compound, symmetry, system, method, remark, result, experiment
tetradymite-type Bi2TeSe2, -, -, DFT-PBE, -, magnetic moment per atom 0.00 μB/atom, -
CsNa3I4, Pm-3m, -, DFT (LDA), doubtful, harmonic mean of the directional hole effective masses 0.681 m_e, -
BaGaSi, P-6m2, -, r²SCAN+rVV10, -, ρ 4.93 g cm⁻³; cohesion energy 3.93 eV/atom; electronic density of states at the Fermi level N(EF) 0.40 per eV per atom, -
OsO2, Pbcn, -, DFT-r2SCAN, -, enthalpy of formation -1.01 eV/atom, "OsO2 (P42/mnm): formation enthalpy = -295.8 kJ/mol (298.15 K, solid-electrolyte emf with DSC heat capacity)"
InAlN2, Pmc2_1, -, DFT-r2SCAN, -, V/N 12.8 A^3/atom, -
NiCoF6, P-1, -, r²SCAN+U, -, decomposition energy (negative if stable) 5 meV per atom, -
"GaN: GaN with 1 C and 1 Mg added, and 2 Ga and 1 N removed, in charge state −2, structure 030b77", -, -, PBEsol, -, ΔE vs. initial structure -0.09 eV, -
vacancy-ordered double perovskite Rb2SnCl6, -, at 2 GPa, DFT-PBEsol, -, wavenumber of the lowest-lying optical phonon at the Brillouin zone centre (negative if imaginary) 39.58 1/cm, -
ScAlN2, P-4m2, -, DFT-PBEsol, without LO-TO splitting, highest phonon wavenumber at q = 0 (without LO–TO splitting) 653 1/cm, -
TaVH4, R-3m, -, DFT-r2SCAN, -, ρ 9.12 g cm⁻³; cohesion energy 3.86 eV/atom; electronic density of states at the Fermi level N(EF) 0.337 per eV per atom, -
LaTb3O6, R3, -, DFT-r2SCAN, -, ρ 7.68 g cm⁻³, -
threefold-coordinated oxygen vacancy adjacent to Sn and Sr in HfO2 at Δμ(O) = −3 eV, -, -, "r²SCAN (Freysoldt)", Fermi level 2 eV below the conduction edge, defect formation energy 2.46 eV, -
MgTaO2N, P-1, -, DFT-HSE06, -, magnetic moment per atom 0.00 μB/atom, -
In3GaTeSe3, P3m1, "neutral Se vacancy (site 1 of 3), 32-atom cell", HSE06@PBE, -, theoretical width of the largest electronic gap close to EF 0.627 eV; theoretical occupied-unoccupied gap 0.627 eV, -
PbTiO3, P4mm, under biaxial strain of +0.75% in the (001) plane, DFT-PBEsol, -, εzz (z normal to the (001) plane) -1.886 %, -
LaH(CN2), P21/m, -, DFT-r2SCAN, -, magnetic moment per atom 0.00 μB/atom, -